At the HSE06+D3 level, chalcopyrite CuGaS<sub>2</sub> shows a static k value of 8.5. As measured, it has a static permittivity of 9.53 (average over crystal directions).
At the r2SCAN+D3(BJ) level, SrMg8Zn4 (C2/m) (remark: doubtful) shows an electronic density of states near the Fermi level (within about 0.4 eV) of 0.354 states/eV per atom.
At the RPA@r2SCAN level, MoSi2-type Au<sub>2</sub>Al (remark: doubtful: it includes the strain energy of another functional's geometry) shows a formation enthalpy of -0.31 eV/atom. Experimentally, Au2Al (phase not stated) has a formation enthalpy of -25 kcal/mol (298 K).
At the r2SCAN level, CaHf(SO<sub>4</sub>)<sub>3</sub> (R3c, no. 161) shows a root-mean-square displacement of Ca along one axis at 0 K of 0.049 angstrom, a root-mean-square displacement of Hf along one axis at 0 K of 0.030 angstrom, a root-mean-square displacement of S along one axis at 0 K of 0.044 angstrom and a root-mean-square displacement of O along one axis at 0 K of 0.072 angstrom.
According to HSE06, Ba<sub>3</sub>CaSi<sub>8</sub> (R32, no. 155) (remark: doubtful: the gap is so narrow that the bands may be inverted) has a directionally averaged hole effective mass (harmonic mean) of 0.303 m₀.
At the r2SCAN+rVV10 with HSE06 band edges level, a Mo<sub>0.75</sub>W<sub>0.25</sub>Se<sub>2</sub>/HfSe<sub>2</sub> heterobilayer (remark: this method failed a lab check: barrier for holes) shows an E<sub>v</sub>(HfSe<sub>2</sub>) - E<sub>v</sub>(Mo<sub>0.75</sub>W<sub>0.25</sub>Se<sub>2</sub>) of -0.318 eV.
At the r2SCAN level, NaLi2Nb3N6 (C2/m) shows a V/N of 11.0 Å3/atom.
At the HSE06 level, WAs (Pnma, no. 62) ((001) plane strained biaxially by +2%) shows an electronic density of states near the Fermi level (within about 0.2 eV) of 0.287 states/eV per atom, a strain energy of 9.956 meV atom⁻¹ and an avg. in-plane stress (+ = tension) of 4.776 GPa.
According to r2SCAN, Ni<sub>13</sub>In<sub>9</sub> (C2/m, no. 12) has a density of electronic states at ε<sub>F</sub> of 0.52 per eV per atom.
At the rVV10 level, Hf<sub>4</sub>S<sub>5</sub>Se<sub>3</sub> (Pm, no. 6) shows a formation enthalpy of -1.54 eV/atom.
At the r2SCAN level, the (210) surface of Cr2SbO6 (P42/mnm) shows a surface energy per unit area of 1.45 J/m².
According to r2SCAN+rVV10, SrTl2Po2 (R-3m) has a formation enthalpy of -0.83 eV/atom.
According to r2SCAN+U+rVV10, VF<sub>3</sub>·2H<sub>2</sub>O (P2<sub>1</sub>/c, no. 14) has a bulk modulus B of 31 GPa.
According to r2SCAN+U, NiSn(PO4)2 (P21/m) (at 600 K) has a κ<sub>lat</sub> (a axis) of 3.8 W m-1 K-1, a b-axis lattice thermal conductivity of 3.9 W m-1 K-1 and a κ<sub>L</sub> along c of 3.2 W m-1 K-1.
At the r2SCAN level, BaCuF5 (C2/m) shows an effective mass of holes at an angle of 18° to [101] of 6.0 m₀ and an effective mass of holes at an angle of 7° to [10−1] of 41 m₀.
According to mBEEF, WV<sub>2</sub>SiC<sub>4</sub> (P3m1, no. 156) has a formation enthalpy of 0.18 eV/atom.
At the PET-OMAD-S (machine-learned potential) level, Sn4Ge4SeSTe6 (Pm) (-2% biaxial strain in the (001) plane) shows a V/N of 26.7 Å3/atom.
At the r2SCAN level, Ag<sub>2</sub>Te (Pmmn, no. 59) shows a density of electronic states at ε<sub>F</sub> of 0.006 per eV per atom.
At the r2SCAN level, a vacancy of N next to interstitial H in Si2N2O (Cmc21) (remark: v_N–H_i can rearrange into a lower defect; v_N can rearrange into a lower defect) shows a pairing energy for V<sub>N</sub><sup>+</sup> + H<sub>i</sub><sup>+</sup> ⇌ (V<sub>N</sub>–H<sub>i</sub>)<sup>2+</sup> (energy cost of separating the pair) of -0.16 eV and a pairing energy for V<sub>N</sub><sup>-</sup> + H<sub>i</sub><sup>-</sup> ⇌ (V<sub>N</sub>–H<sub>i</sub>)<sup>2-</sup> (energy cost of separating the pair) of 0.39 eV.
According to HSE06, HgTe (F-43m, no. 216) (temperature: 300) has a 4ph share of the total scattering rate of heat-carrying phonons at 300 K (HSE06 phonon BTE) of 60.6 % and a Λ at κ<sub>cum</sub>/κ<sub>L</sub> = 0.5 (HSE06 phonon BTE, 300 K) of 130.2 nm.
According to r2SCAN, Ca<sub>2</sub>RhZrO<sub>6</sub> (P2<sub>1</sub>/c, no. 14) has an E_above_hull of 34 meV atom⁻¹, an atomization energy per atom of 5.96 eV/atom and a density of 5.09 g/cc.
According to r2SCAN, Sr<sub>2</sub>AuGe<sub>2</sub>Si (Fmmm, no. 69) has a bulk modulus B of 63 GPa.
According to r2SCAN+U, CaCu<sub>2</sub>F<sub>6</sub> (I4/mmm, no. 139) has a mean atoms-in-molecules (AIM) basin volume for Ca of 12.2 Å³, a mean atoms-in-molecules (AIM) basin volume for Cu of 8.4 Å³ and a mean atoms-in-molecules (AIM) basin volume for F of 13.3 Å³.
At the LDA level, Ta<sub>3</sub>W<sub>2</sub>Ti (P4/mmm, no. 123) shows an electronic density of states near the Fermi level (within about 0.2 eV) of 1.165 states/eV per atom.
According to r2SCAN+rVV10, Al4SnTe7 (Pmn21) has an electron effective mass along [001] of 0.39 m₀, a b-axis electron effective mass of 2.7 m₀ and an electron effective mass along a of 2.9 m₀.
At the r2SCAN + SOC level, SmAlGe (I4<sub>1</sub>md, no. 109) (remark: The undoped crystal's own electrons and holes change the coefficient by 10 μV/K or more up to 10²⁰ per cm³ at 300 K, up to 10²⁰ at 600 K and up to 10²¹ at 900 K, and the second set's often at heavier doping and lower temperature too. Those values, of which some even have their sign reversed, hang on the overlap, and on giving electrons and holes the same relaxation time. r2SCAN can close a real gap. In the DFT code and without spin-orbit coupling, HSE06 gives these bands no gap) shows an intrinsic Seebeck coefficient at 300 K of -3 uV/K, an intrinsic Seebeck coefficient at 600 K of 4 uV/K and an intrinsic Seebeck coefficient at 900 K of 3 uV/K.
According to r2SCAN, Sr2CaPt4In3 (P-4m2) has a wavelength of the reflectance dip of 450 nm and a dip reflectance of 38 %.
According to the study of adsorption in HSE06+D4 (starting from r2SCAN's structures), the (110) Ag<sub>2</sub>InAlSe<sub>4</sub> surface (I-4, no. 82) has a H adsorption energy (HSE06+D4) of -0.38 eV.
According to r2SCAN+rVV10, W<sub>3</sub>MoSe<sub>8</sub> (P-6m2, no. 187) (absolute temperature 600 K) has a 50% quantile of the κ<sub>L</sub>-weighted phonon frequency distribution of 70 cm^-1 and a 90% quantile of the κ<sub>L</sub>-weighted phonon frequency distribution of 114 cm^-1.
At the r2SCAN level, ZrGaAl<sub>2</sub> (I4/mmm, no. 139) (P = 20 GPa) shows a unit-cell parameter a of 3.749 angstrom, a unit cell dimension c of 8.662 angstrom, a density of 5.863 g/cc, a mean nearest-neighbor separation of 2.651 angstrom, a shortest center-to-vertex distance in the Ga coordination polyhedron of 2.651 angstrom and a d<sub>max</sub> from Ga to its first coordination shell of 2.864 angstrom.
According to r2SCAN, Ag<sub>3</sub>Te<sub>2</sub>Se (Immm, no. 71) has a mean atoms-in-molecules (AIM) basin volume for Ag of 18.9 Å³, a mean atoms-in-molecules (AIM) basin volume for Te of 29.1 Å³ and a mean atoms-in-molecules (AIM) basin volume for Se of 24.9 Å³.
According to r2SCAN, Ba<sub>2</sub>Sr<sub>3</sub>Ca<sub>5</sub> (C2/c, no. 15) has an electric field gradient (EFG) V<sub>zz</sub> at barium nuclei of 3.63 ×10²¹ V/m², an EFG asymmetry (Ba) of 0.77, a magnitude of C<sub>Q</sub>(Ba) of 20.7 MHz and a highest nuclear quadrupole resonance frequency of barium of 11.3 MHz.